First-principles data

crystal; space group; case; theory; remark; result; lab value
amorphous SiO₂ with a Be₃Zr metal gate; -; -; r²SCAN; a learned potential made the glass; "Φ_m,eff 3.834 eV; vacuum work function of the electrode cleaved from the insulator 3.570 eV"; -
CsNa₈B₂₁O₃₆; I4̄, tetragonal; Si_{B}, 8g site at (0.12, 0.77, 0.17), under growth conditions most favorable to the defect; r²SCAN with HSE06 band edges; -; defect formation energy at mid-gap -0.19 eV; -
Ge₂ON₂; Cmc2₁, orthorhombic; -; r²SCAN+rVV10; -; "ρ_calc 4.62 g/cm³; E_coh 4.81 eV/atom"; -
Y₅O₄F₇; Aea2, orthorhombic; -; r²SCAN; -; "E_above_hull 13 meV/atom; E_coh 6.66 eV/atom; ρ_calc 5.14 g/cm³"; -
Rh₅In₆; Immm, orthorhombic; -; r²SCAN; -; "unscreened Drude plasma frequency ħω_p 3.92 eV; smallest eigenvalue of the unscreened plasma frequency tensor 3.27 eV; position of the lowest plasmon resonance 12.43 eV; plasmonic quality factor −ε_1/ε_2 at 633 nm 0.18; solar-weighted absorptance of an optically thick sample 43 %; daylight transmittance of a 10 nm film 35 %"; -
Ga₇AlAs₈; F4̄3m, cubic; Asᵢ; HSE06; -; "zero-phonon transition energy for hole capture by the q = 0 defect 0.85 eV; reorganization energy for hole capture by the q = 0 defect 0.53 eV"; -
La₂Ni₂O₅; P4₂/m, tetragonal; -; r²SCAN+U; without LO-TO splitting; highest phonon wavenumber at q = 0 (without LO–TO splitting) 603 cm⁻¹; -
Y₂Ni₃Zn; Fmmm, orthorhombic; -; r²SCAN; -; DOS at E_F 0.75 per eV per atom; -
Mg2SnSiN4; Pmn21; -; Kwant, on bands from HSE06 with spin-orbit coupling; or less; forward-bias peak tunneling current -6 log₁₀ of A/cm²; -
Au₈Zn₃Ga₂; Cmmm, orthorhombic; -; r²SCAN; -; "real part of the relative permittivity at 633 nm -22; absorptive part ε_2 of the complex permittivity for 633 nm light 7.5"; -
LiFeP2O7; P21; -; r²SCAN+U; -; "maximum local spin magnetic moment μ_spin within a sphere 4.05 μB; mean spin splitting ⟨ΔE_s⟩ of the filled bands (topmost 1 eV) 0.017 eV; avg. spin splitting (CBM to CBM + 1 eV) 0.002 eV; energy of the lowest competing magnetic order relative to the lowest altermagnetic order 3.4 meV per magnetic atom"; ordered moment = 4.6 μB (for Fe, at 1.5 K)
Zr(0001) bonded to fluorite-structured BaF₂(111); -; -; r²SCAN+rVV10 with HSE06 band edges; -; n-type barrier height 1.95 eV; -
Y₂MnNi₄P₃; P4̄m2, tetragonal; -; r²SCAN; -; cell volume per atom 14.4 A^3/atom; -
Ti₂CrPd; P4/mmm, tetragonal; -; r²SCAN; -; "reflectance at a wavelength of 450 nm 54 %; reflectance at a wavelength of 550 nm 51 %; reflectance at a wavelength of 633 nm 54 %; reflectance at a wavelength of 650 nm 55 %"; -
AlCu; P6/mmm, hexagonal; +2.4% strain applied along the [11̄00] axis; HSEsol; -; lowest zone-centre optic mode frequency (negative when imaginary) 75.70 cm⁻¹; -
CrNbO₄ (chromium niobate); I4₁md, tetragonal; 600 K; r²SCAN+U; -; "phonon frequency below which 50% of the heat is carried 92 cm⁻¹; phonon frequency below which 90% of the heat is carried 282 cm⁻¹"; -
copper molybdate-III; -; -; r²SCAN; -; energy offset ΔE to the next same-spin valence band 0.00 eV; -
Ti₇NbN₈; Fm3̄m, cubic; 600 K; r²SCAN; -; "third- to second-order force ratio F_3/F_2 in percent at classical thermal displacements 20; percentage share of four-phonon interactions in the scattering of heat-conducting phonons 28"; -
Hf₁₅Zr; P6̄m2, hexagonal; -; r²SCAN; -; "color coordinate L* 81; CIELAB a* -5; CIELAB b* 0.00; CIELAB chroma 5"; -
Rh₅PdGa₆; Immm, orthorhombic; -; r²SCAN; -; DOS at E_F 0.49 per eV per atom; -
RhBr₂Cl; Fddd, orthorhombic; -; r²SCAN+rVV10 shifted to the HSE06 gap; -; "energy at which direct absorption first reaches 1 per micrometre 2.95 eV; theoretical absorption onset relative to the band gap 0.07 eV; energy at which direct absorption first reaches 10 per micrometre 3.05 eV; linear absorption coefficient (direct transitions, 589 nm) 0.00 per μm; ideal solar cell efficiency for a 0.5 μm thick absorber with direct absorption only 5.0 %"; -
DyOF (dysprosium oxyfluoride); R3̄m, rhombohedral; N_{O}; r²SCAN with HSE06 band edges; further charges may be stable; "ZPL position for electron capture by a center of charge 0 4.22 eV; Franck-Condon shift d_FC for capture of an electron by a center of charge 0 1.22 eV; average phonon energy ⟨ħω⟩ for electron trapping at a defect of charge 0 45 meV; Huang–Rhys factor S (lower bound, electron capture, q = 0) 26.9; classical barrier for electron capture by multiphonon emission at a center of charge 0 1.83 eV; PL band maximum ħω_max for radiative capture of a CBM electron in charge state 0 2.99 eV"; -
NbAs (niobium arsenide); Cmcm, orthorhombic; -; r²SCAN; -; "unscreened Drude plasma frequency ħω_p 3.31 eV; smallest eigenvalue of the unscreened plasma frequency tensor 3.13 eV; position of the lowest plasmon resonance 20.99 eV; solar-weighted absorptance of an optically thick sample 46 %; daylight transmittance of a 10 nm film 22 %; energy width ΔE of the hyperbolic window 0.00 eV"; -
BAl2P2As; I-4m2; -; PET-OMAD-S (machine-learned potential); -; lowest zone-centre optic mode frequency (negative when imaginary) 94.46 cm⁻¹; -